First-principles data

According to DFT-PBE, ZnRh3Ac2 [R-3m, #166] has a V/N of 20.6 Å³/atom. At the DFT-r2SCAN level, Mo2TcB2 [P4/mbm] shows a V/N of 11.1 Å³/atom. According to DFT-r2SCAN, lanthanum tungsten nitride [C2/m, #12] (without spin polarization) has a V/N of 19.5 Å³/atom. According to PBEsol+D3(BJ), indium phosphide (under 8 GPa pressure) has a V/N of 22.9 Å³/atom. In the lab, InP (F-43m) at ambient pressure shows a volume of 25.41 Å³/atom (diffraction). At the DFT-r2SCAN level, Nb4TaTe4 [I4/m, #87] shows a V/N of 23.8 Å³/atom. At the DFT-r2SCAN level, Nb5HfN6 [C2/m, #12] (under uniaxial strain of -1.2% in the [100] direction) shows a V/N of 10.9 Å³/atom. At the DFT-r2SCAN level, Zn(BF4)F [C2/c] shows a V/N of 12.5 Å³/atom. According to r2SCAN+rVV10, CaBi2Te4 [Pnma] has a V/N of 34.5 Å³/atom.